First-principles data

Within r²SCAN+U+rVV10, FrWCl6 (C2/c, #15) is found to have a hull distance of 0.0 meV atom⁻¹ and a density of 4.48 g/cm³. Within r2SCAN, NiAs-type FeN (P63/mmc) is found to have a shear elastic modulus of 109 GPa, a Young modulus of 227 GPa, a Poisson's ratio σ of 0.05, a density of 6.69 g/cm³, a hydrostatic bulk modulus of 80.7 GPa and a universal anisotropy of 1.4. Experimentally, FeN (P63/mmc) has a bulk modulus of 198 GPa (synchrotron powder XRD in a diamond anvil cell). Within r2SCAN, La5Si2Te (I4/mcm) is found to have a net spin magnetisation including spin-orbit coupling of 2.76 μB per formula unit. Lu2Bi2Te2O9Cl2 (P1, #1) was studied in r²SCAN+U, where its shear elastic modulus equals 29 GPa and its Young modulus equals 73 GPa.